{"formula": "rhombohedral F6SiZn", "sg": "R-3, #148", "xc": "DFT-r2SCAN", "mean Bader basin volume (Zn) [Å³]": 8.4, "mean Bader basin volume (Si) [Å³]": 2.3, "mean Bader basin volume (F) [Å³]": 12.9}
{"formula": "Hf2Zr6Co3Au", "sg": "C222", "xc": "DFT-r2SCAN", "elastic constant (C11) [GPa]": 132, "elastic constant (C12) [GPa]": 72.8, "elastic constant (C13) [GPa]": 73.5, "elastic constant (C22) [GPa]": 185, "elastic constant (C23) [GPa]": 125, "elastic constant (C33) [GPa]": 169}
{"formula": "Sc4HfNi5", "sg": "P4/mmm", "xc": "DFT-r2SCAN", "calculated band gap [eV]": 0.00}
{"formula": "Rb2SrMgBi2", "sg": "P-4m2", "case": "on the lattice of Cs2SrMgBi2", "xc": "DFT-r2SCAN", "remark": "without LO-TO splitting", "highest zone-center phonon frequency [cm⁻¹]": 170}
{"formula": "rhombohedral InPSZn", "sg": "R3m, #160", "case": "O-on-P substitution, in the growth environment that most promotes this defect", "xc": "r2SCAN with HSE06 band edges", "remark": "further charges may be stable", "formation energy with Fermi level at valence band top (charge +1) [eV]": 0.06, "formation energy with Fermi level at valence band top (charge -1) [eV]": 2.88}
{"formula": "cubic TaW3", "sg": "Pm-3n, #223", "xc": "DFT-PBEsol", "Poisson's ratio (Hill average)": 0.336, "longitudinal speed of sound in a polycrystal [km/s]": 4.803, "transverse speed of sound in a polycrystal [km/s]": 2.385, "elastic Debye temperature [K]": 313.2}
{"formula": "B6Sb", "sg": "R-3m", "xc": "DFT-r2SCAN", "elastic constant (C11) [GPa]": 398, "elastic constant (C12) [GPa]": 105, "elastic constant (C13) [GPa]": 48.3, "elastic constant (C33) [GPa]": 325, "elastic constant (C44) [GPa]": 141, "elastic constant (C14) [GPa]": -4.7}
{"formula": "tetragonal Ru2Si2U", "sg": "I4/mmm, #139", "xc": "OFR2", "remark": "not the ground state", "calculated band gap [eV]": 0.00, "measured": "band gap = 0 eV (a metal, no gap)"}
{"formula": "tetragonal AgS2Sc", "sg": "I-42d, #122", "xc": "DFT-PBEsol", "elastic constant C33 [GPa]": 80.23, "elastic constant C44 [GPa]": 11.10, "highest zone-centre vibration of the computed cell [cm⁻¹]": 352.1, "Poisson's ratio (Hill average)": 0.435, "longitudinal speed of sound in a polycrystal [km/s]": 4.423, "transverse speed of sound in a polycrystal [km/s]": 1.497}
{"formula": "tetragonal Ru5SnTa4", "sg": "P4/mmm, #123", "xc": "DFT-r2SCAN", "electrons per atom (filled shells, Ta 5d)": 3.8, "band centre from the Fermi level (filled shells, Ta 5d) [eV]": -3.67, "electrons per atom (filled shells, Ru 4d)": 7.4, "band centre from the Fermi level (filled shells, Ru 4d) [eV]": -3.53, "electrons per atom (filled shells, Sn 5s)": 1.2, "band centre from the Fermi level (filled shells, Sn 5s) [eV]": -9.34}
{"formula": "monoclinic Ag2La8Zn", "sg": "C2/m, #12", "xc": "DFT-r2SCAN", "permittivity at 633 nm (ε1)": -13, "permittivity at 633 nm (ε2)": 22}
{"formula": "HfPdSb", "sg": "Pnma", "case": "(010) surface, 10.9 Å film", "xc": "PET-MAD-S 1.6 (machine-learned potential)", "surface energy [J/m²]": 1.17}